We ran r2SCAN on P in place of Ge or Si at the interface of Si0.5Ge0.5 on Si(111) (1.95×10¹⁴ per cm²) (remark: the alloy is an ordered stand-in) and found that its energy relative to the main interface site (in place of Si, in the interior of Si) is 0.00 eV, its energy relative to the main interface site (in place of Si, in the sixth atomic layer of Si) is 0.00 eV, its energy relative to the main interface site (in place of Si, in the third atomic layer of Si) is 0.00 eV, its energy relative to the main interface site (in place of Si, in the second atomic layer of Si) is 0.01 eV, its energy relative to the main interface site (in place of Si, in the first atomic layer of Si) is 0.06 eV and its energy relative to the main interface site (in place of Si, in the interior of Si0.5Ge0.5) is 0.17 eV.
We ran HSE06 on TaNiCu [P-6m2] and found that its elastic constant C13 is 110.8 GPa, its elastic constant C33 is 396.6 GPa, its elastic constant C44 is 47.51 GPa, its Poisson's ratio (Hill average) is 0.346, its longitudinal speed of sound in a polycrystal is 4.809 km/s and its transverse speed of sound in a polycrystal is 2.331 km/s.
We ran r2SCAN on Ti2GeO2 [C2/m] and found that its density is 5.36 g/cm³, its energy above competing phases is 113 meV/atom, its cohesive energy is 5.97 eV/atom and its states at Fermi level is 0.45 per eV per atom.
When Pd₂PtAg [Cmmm] is calculated with r2SCAN, the superconducting temperature at other mu star (0.10) is 0.00 K and the superconducting temperature at other mu star (0.16) is 0.00 K.
We ran r2SCAN on Zn₃ScAlO₆ [R3m] (for T = 300 K) and found that its cubic forces at classical thermal displacements percent of harmonic is 18, its four phonon percent of heat carrying phonons scattering is 7 and its tunnelling percent of conductivity is 1.
We ran r2SCAN on SrHo₂S₄ [Pnma] (remark: 4f levels left out) and found that its energy above hull is 0.0 meV/atom and its density is 5.34 g/cm³. Experiment gives it a density of 5.37 g/cm³ (CaFe2O4 type, X-ray density).
When YAB (yttrium aluminum borate) [R32] is calculated with DD-RSH-CAM with spin-orbit coupling, the calculated band gap is 9.6 eV. In the lab, it shows an optical gap of 7.29 eV (vacuum-ultraviolet transmission cutoff).
When monoclinic InVO4 [C2/m] is calculated with r2SCAN, the mean longitudinal polar phonon is 61 meV.
We ran r2SCAN+rVV10 on a cubic CuCl(110)/tetragonal CuGaSe₂(110) heterostructure (remark: this method missed its lab check) and found that its valence offset (film less substrate) is 0.14 eV and its conduction offset (film less substrate) is 0.46 eV.
When C8H6N2S6 [P21/c] is calculated with r2SCAN + SOC, the valence spin splitting is 0.00 meV, the valence spin splitting coefficient α is 0.00 eV Å, the conduction spin splitting is 0.00 meV and the conduction spin splitting coefficient α is 0.00 eV Å.
When MgInAlTe4 [I-4] is calculated with PBEsol, the lowest optical phonon at the zone centre (negative if imaginary) is 51.64 cm⁻¹, the mean electronic relative permittivity is 8.567, the long-wavelength refractive index (mean over directions) is 2.927 and the birefringence (extraordinary less ordinary index) is -0.015.
When ordered In₀.₈₇₅Ga₀.₁₂₅P [F-43m] is calculated with r2SCAN, the band gap's slope at 300 K (by thermal expansion) is -0.06 meV/K, the band gap's zero point shift (by thermal expansion) is -21 meV and the band gap's shift at 300 K (by thermal expansion) is -26 meV.
When C₈H₁₆CuN₆O₇ [P-1] is calculated with r2SCAN+rVV10, the mean Bader charge (Cu) is 1.19 e, the mean Bader charge (C) is 0.79 e, the mean Bader charge (O) is -1.25 e, the mean Bader charge (N) is -0.99 e and the mean Bader charge (H) is 0.45 e.
When BaMgAu₂Ga [I-4m2] is calculated with r2SCAN, the width of hyperbolic range is 0.00 eV and the mean interband ε2 from 800 to 2500 nm is 38.
We ran r2SCAN+rVV10 on Sr₄Zn₃Sb₈ [I-42m] and found that its volume is 29 Å³/atom.
We ran r2SCAN with HSE06 band edges on a nitrogen-for-selenium substitution (NSe) in Tb₃CuSiSe₇ [P6₃] (Wyckoff 6c, x = 0.1, y = 0.58, z = 0.74, in the chemical potential limit that most favors the defect) (remark: further charges may be stable) and found that its formation energy with Fermi level in mid gap is 2.06 eV.